Calculated properties

Calculations on Ag2Al (space group Cmmm) with LDA yield a cell volume per atom of 15.8 A^3/atom. With PBEsol, we obtain for Mg2CdN2 (space group C2/m) a cell volume per atom of 14.4 A^3/atom. With r2SCAN+rVV10, we obtain for Rb4CeSc3Te8 (space group #166) a cell volume per atom of 35.2 A^3/atom. Calculations on CuRhO2 (space group #12) with PBEsol yield a cell volume per atom of 11.5 A^3/atom. When CuRhO2 (R-3m) is measured, the volume is 11.71 Å³/atom (diffraction). With r2SCAN, we obtain for Ca2InSn (space group #225) a cell volume per atom of 28.4 A^3/atom. With BLYP, we obtain for V2MoCr (space group Fm-3m) (+0.75% uniaxial strain along [110]) a cell volume per atom of 13.9 A^3/atom. With PBEsol, we obtain for Sr3Cd2SnGe (space group #44) a cell volume per atom of 30.7 A^3/atom. With r2SCAN, we obtain for TiMo2 (space group #139) a cell volume per atom of 15.7 A^3/atom. Calculations on Ni2AuCuSn4 (space group #162) with PET-OMat-S (machine-learned potential) yield a cell volume per atom of 19.2 A^3/atom. With r2SCAN, we obtain for SrIrSn2 (space group #63) a cell volume per atom of 24.4 A^3/atom. With MS2, we obtain for Cd6S2SeTe3 (space group #8) (-2% biaxial strain in the (001) plane) a cell volume per atom of 29.8 A^3/atom. With r2SCAN, we obtain for Li2NpHfO6 (space group #14) a cell volume per atom of 11.7 A^3/atom. Calculations on ZnAl2Te2Se2 (space group #5) with r2SCAN+rVV10 yield a cell volume per atom of 27.2 A^3/atom. With r2SCAN+U, we obtain for iron vanadate (FeVO4) (space group #74) a cell volume per atom of 10.5 A^3/atom. In experiments on FeVO4 (Cmcm), the volume is 11.86 Å³/atom (diffraction). With HSE06, we obtain for AgCuGa2Te2Se2 (space group C2) a cell volume per atom of 26.4 A^3/atom. With rVV10, we obtain for C4H5IN2O (space group #2) (at 8 GPa) a cell volume per atom of 9.1 A^3/atom. Measurements on C4H5IN2O (P-1) at ambient pressure find a volume of 12.42 Å³/atom (296 K, diffraction).